[r²SCAN+rVV10] CH3NH3F (R3m, no. 160): convex hull distance ΔE_hull = 72 meV per atom, E_coh = 3.69 eV atom⁻¹, ρ_calc = 1.16 g/cm³
[r²SCAN] B6Co12Gd (R-3m, no. 166): ρ_calc = 8.29 g/cm³, ΔE vs. competing phases = 13 meV per atom, E_coh = 5.40 eV atom⁻¹, Fermi-level density of states = 0.58 per eV per atom
[HSE] Cl8PaPbTl2 (Pmmm, no. 47): computed energy band gap = 3.08 eV
[r²SCAN+rVV10 and r²SCAN] strontium bismuth tantalum oxide (SrBi2Ta2O9) (Cmc2_1, no. 36) (remark: signs depend on the cell's orientation): d15 = -46.9 pC/N, d24 = -2.0 pC/N, d31 = -0.9 pC/N, d32 = 0.3 pC/N, d33 = -4.0 pC/N
[HSE] MgMnSe2 (P-4m2, no. 115): computed lowest direct bandgap = 3.51 eV
[r²SCAN] GdO8V2Y (I-4m2, no. 119): 298 K rms displacement ⟨u_c²⟩^(1/2) of oxygen atoms = 0.087 Å, u_rms,⊥c(O, 298 K) = 0.101 Å
[r²SCAN+rVV10] P6_3mc MoN(10-10)/P4_2/nmc ZrO2(001): shortest interatomic distance across the interface = 1.99 Å
[r²SCAN] Cu3Ni (Pmmm, no. 47): E_form = 0.03 eV atom⁻¹
[r²SCAN] Ba3O9PaPd2 (P-3m1, no. 164): Pd–O nearest-neighbor distance = 2.05 Å, Pa–O nearest-neighbor distance = 2.14 Å, Ba–O nearest-neighbor distance = 2.75 Å
[r²SCAN] rubidium bismuth double molybdate (RbBiMo2O8) (P2_1/c, no. 14): computed spin-orbit-corrected direct band-gap energy = 3.01 eV
[r²SCAN+rVV10] Sr2CaLaSe4 (P2/m): Drude plasma energy ħΩ_p = 3.12 eV, Fermi-surface rms average of vF = 6.36 ×10⁵ m/s, λ × ρ0 = 32.2 ×10⁻¹⁶ Ω m², minimum unscreened plasma frequency = 2.90 eV, ωp,max = 3.29 eV, ρ × λ (best axis) = 29.7 ×10⁻¹⁶ Ω m²
[r²SCAN] BCHfNi (P4/nmm, no. 129): bulk modulus B = 237 GPa
[GGA-PBEsol] B2CuMo2 (Immm, no. 71): atomic volume = 10.3 Å³/atom
[r²SCAN+rVV10] Ag2GeHgS3Te (Cm, no. 8): average on-site force constant of Ag = 51 N/m, average on-site force constant of Hg = 61 N/m, average on-site force constant of Ge = 214 N/m, average on-site force constant of Te = 116 N/m, average on-site force constant of S = 128 N/m
[MACE-MPA-0 (machine-learned potential)] disodium peroxide (NaO) (P4_2/mnm, no. 136): atomic volume = 15.2 Å³/atom [lab value: NaO (P-62m): volume 12.48 Å³/atom (diffraction)]
[r²SCAN] AgNiTe (F-43m, no. 216): average volume of silver atoms by Bader partitioning = 18.3 Å3, average volume of nickel atoms by Bader partitioning = 12.5 Å3, average volume of tellurium atoms by Bader partitioning = 26.0 Å3
[r²SCAN] As6Mg4Rh7 (Im-3m, no. 229): E_form = -0.70 eV atom⁻¹
[r²SCAN+U] Cl8Rb2TlU (P2/m, no. 10): number of electrons in occupied 4p states per Rb atom = 6.0, rubidium 4p band centre (filled states only, valence band top at zero) = -9.88 eV, number of electrons in occupied 6s states per Tl atom = 2.0, thallium 6s band centre (filled states only, valence band top at zero) = -3.51 eV, number of electrons in occupied 6p states per Tl atom = 0.6, number of electrons in occupied 6d states per U atom = 2.4
[r²SCAN] FeGeMn4 (C2/m, no. 12): net magnetization = 0.00 μB per atom
[optPBE-vdW] SiTe8V4 (F-43m, no. 216): E_form = -0.26 eV atom⁻¹
[r²SCAN] Al3FeHf2Ir2Zr (Cm, no. 8): DOS at the Fermi level (SOC included) = 0.51 per eV per atom, E_coh (SOC) = 5.85 eV atom⁻¹
[HSE] AlAu2Pd5 (I4/mmm, no. 139), neutral Pd vacancy (next to 4 Al and 8 Pd), 32-atom supercell: electronic DOS in a window of about ±0.4 eV centered on the Fermi energy = 0.387 states/eV per atom
[r²SCANh] Ge3O32Ti5Zn16 (C2/m, no. 12), spin-restricted: E_form = -2.14 eV atom⁻¹
[r²SCAN] C2InNb4Ni (P-6m2, no. 187): atomic volume = 14.6 Å³/atom